HoNiGe3 in Cmmm, no. 65
functional: r²SCAN
TCR at 300 K: 0.35 % per K
electrical resistivity at 77 K: 5.3 μΩ-cm
ρ_wire (8 nm, 300 K, best of three axes): 35 μΩ-cm
current-weighted average electron MFP ⟨ℓ⟩ at 300 K: 8.0 nm
τ_Drude (300 K): 9.5 fs
electronic thermal conductivity from the Wiedemann–Franz law at 300 K: 25 W/m·K

Zr2Rh2In in P4/mbm, no. 127, (100)-oriented surface, slab thickness = 3.7 Å
functional: HSE06
electron work function: 3.6 eV

CuPdTe2 in R3m, no. 160
functional: optB86b-vdW
ΔHf: -0.1 eV atom⁻¹

Li3Er2YSe6 in C2/m, no. 12
functional: r²SCAN
electron effective mass mn* (density of states): 1.2 m0
effective conduction band density of states (300 K): 3.2e+19 per cm³
energy distance from the lowest conduction band to the next: 0.56 eV
effective mass of a hole (m*h): 0.77 m0
hole density-of-states effective mass: 2.2 m0
NV (300 K): 8.1e+19 per cm³

V2O5 in C2/m, no. 12
functional: r²SCAN+rVV10
remark: without LO-TO splitting
ω_max(Γ): 1035 cm^-1
experiment: V2O5 (Pmmn): highest zone-centre phonon 992 cm⁻¹ (Raman spectroscopy)

FeCo3 in Pnma, no. 62
functional: r²SCAN
iron site moment: 2.95 μ_B

Fe2PdAu in Pmma, no. 51
functional: r²SCAN
atomic volume: 14 Å³ per atom

LaMoO5 in P-1, no. 2
functional: r²SCAN
density ρ: 5.66 g/cc
energy above the lowest-energy combination of other phases: 103 meV atom⁻¹
cohesive energy: 5.98 eV atom⁻¹

Sc9Al3O2 in P-3m1, no. 164, ε_[11-20] = -1.2%, uniaxial
functional: MACE-MPA-0 (machine-learned potential)
atomic volume: 18 Å³ per atom

a-Cu58Mo42
functional: r²SCAN
remark: a learned potential made the glass; the alloy has partly unmixed; some cells are partly ordered
harmonic heat capacity at 500 K: 0.316 J g⁻¹ K⁻¹
harmonic heat capacity at 600 K: 0.318 J g⁻¹ K⁻¹

CrSbSe3 in P21/m, no. 11
functional: r²SCAN+rVV10
Cr-projected spin moment magnitude from a calculation with spin-orbit coupling: 3.02 μ_B
total ms (with SOC): 3.00 μB per formula unit

ordered Cd0.8Zn0.2Se in R3m, no. 160, Se_i defect, under the most favorable growth conditions for the defect
functional: r²SCAN+rVV10 with HSE06 band edges
defect formation energy of the +2 charge state for EF at the valence band edge: 1.16 eV
defect formation energy of the +1 charge state for EF at the valence band edge: 0.83 eV
defect formation energy of the -1 charge state for EF at the valence band edge: 3.37 eV
defect formation energy of the -2 charge state for EF at the valence band edge: 4.92 eV